| compound | symmetry | case | method | remark | V/N [Å3/atom] | lab value |
|---|---|---|---|---|---|---|
| Mg2GaAl2 | P2/m | - | PET-OMat-S (machine-learned potential) | doubtful | 19 | - |
| Cu2GeS4 | I-42m | - | DFT (PBEsol) | - | 19 | - |
| ordered Sn0.25Si0.75 | C2/m | - | r2SCAN meta-GGA | - | 23 | - |
| K2UTe3 | C2/m | - | r²SCAN+rVV10 | - | 37 | volume 37.38 Å³/atom (diffraction) |
| SrNi2Ge | P63/mmc | - | r2SCAN meta-GGA | - | 19 | - |
| Pd4Cu7Au | P-3m1 | - | r2SCAN meta-GGA | - | 13 | - |
| BaCaMg2Sn2 | P-3m1 | - | r2SCAN meta-GGA | - | 30 | - |
| AgHg2InSe4 | Ama2 | - | PET-MAD-S 1.6 (machine-learned potential) | - | 29 | - |
| VZn8 | I4/mmm | - | r2SCAN meta-GGA | - | 14 | - |
| TiNiCuAl | F-43m | -0.5% biaxial strain in the (001) plane | MACE-MPA-0 (machine-learned potential) | - | 13 | - |
| BaCr2VO6 | C2/m | - | r²SCAN+U | - | 12 | - |
| Sc4PtIn3 | P4/mmm | - | r2SCAN meta-GGA | - | 21 | - |
| BiCo2O6 | P-31m | - | r2SCAN meta-GGA | - | 10 | - |
| CuVO3 | Cmcm | - | SOGGA | - | 14 | - |
| MoW2Pt6Cu3 | Cmmm | - | EAM (force field) | - | 15 | - |
| Sc36Ru24Zn12C | Fmmm | no spin | r2SCAN meta-GGA | - | 17 | - |
| ordered SrSe0.75S0.25 | R-3m | - | r²SCAN+rVV10 | - | 30 | - |
| Cd5Se4Te | R3m | - | r2SCAN meta-GGA | - | 30 | - |
| Mg3FeO4 | C2/m | - | r²SCAN+U+rVV10 | - | 9 | - |
| KU2Se6 | Pnma | - | r²SCAN+rVV10 | - | 29 | KU2Se6 (Immm): volume 27.17 Å³/atom (153 K, diffraction) |
| Ta2AlC MAX phase | P63/mmc | -2.4% biaxial strain in the (10-10) plane | r²SCAN+SOC | - | 14 | - |
| CaPS3 | R-3 | - | rev-vdW-DF2 | - | 24 | - |
| post-aragonite BaCO3 | - | - | r2SCAN meta-GGA | - | 13 | BaCO3 (Pnma): volume 15.23 Å³/atom (diffraction) |
| MnNiCu2 | I4/mmm | - | r2SCAN meta-GGA | - | 12 | - |
| C8H26Al2N4 | P-1 | - | r²SCAN+D3(BJ) | doubtful: the cell isn't fully relaxed | 8 | - |
| ScZr5 | Cm | - | r2SCAN meta-GGA | - | 24 | - |
| C6H5FN2O2 | P21/c | - | HSE06+D3 | - | 10 | volume 9.74 Å³/atom (120 K, diffraction) |
| Ga4AlPSb4 | R3m | - | r2SCAN meta-GGA | - | 27 | - |
| SrBeGeO4 | I-4 | - | r2SCAN meta-GGA | - | 13 | - |
| SrCrF6 | R-3m | - | DFT-LDA | - | 11 | volume 12.52 Å³/atom (diffraction) |
| 33R-SiC | R3m | -2.4% biaxial strain in the (10-10) plane | Vashishta (force field) | - | 10 | unstrained SiC (P3m1): volume 10.34 Å³/atom (diffraction) |
| KNa2Bi | Fm-3m | - | PBEsol+D3(BJ) | - | 28 | - |